Tables give the electron affinity of hydrogen as 73 kJ/mol. What is the electron affinity of helium? It is zero or negative, since the atom doesn't bind an extra electron. The electron affinity of lithium is 60 kJ/mol. The electron affinity of beryllium is not positive, as its atom forms no stable anion. Tables give the electron affinity of boron as 27 kJ/mol. Tables give the electron affinity of carbon as 122 kJ/mol. What is the electron affinity of nitrogen? It is zero or negative, since the atom doesn't bind an extra electron. The electron affinity of oxygen is 141 kJ/mol. The electron affinity of fluorine is 328 kJ/mol. The electron affinity of neon is not positive, as its atom forms no stable anion.